- CsCu5Se3 (cesium copper selenide) [Pmma, orthorhombic]: HSE06 computed VBM–CBM gap 0.95 eV [observed: band gap = 1.4 eV (optical absorption)]